{"compound": "Al1 Mo2 W1", "space_group": "No. 123", "method": "r²SCAN", "volume [Å3/atom]": 15.5}
{"compound": "ordered Cs₀.₇₅K₀.₂₅Au", "space_group": "No. 221", "method": "LDA", "volume [Å3/atom]": 39.4}
{"compound": "Pt4 S10 Sn1", "space_group": "No. 12", "system": "at p = 6 GPa", "method": "PET-OMAD-S+D3(BJ) (machine-learned potential)", "volume [Å3/atom]": 15.9}
{"compound": "chalcopyrite silver thioaluminate", "space_group": "No. 122", "method": "LAK", "volume [Å3/atom]": 22.1, "experiment": "volume 20.80 Å³/atom (diffraction)"}
{"compound": "K3SrNp2O9", "space_group": "P-3m1", "method": "r²SCAN", "volume [Å3/atom]": 16.4}
{"compound": "Ge3 Ni2 Ta1", "space_group": "No. 123", "method": "GGA-PBEsol", "volume [Å3/atom]": 14.0}
{"compound": "Cr2 Mn1", "space_group": "No. 63", "system": "under biaxial strain of -0.8% in the (010) plane", "method": "r²SCAN", "volume [Å3/atom]": 10.9}
{"compound": "Ir5 Zn3", "space_group": "No. 65", "method": "r²SCAN", "volume [Å3/atom]": 14.1}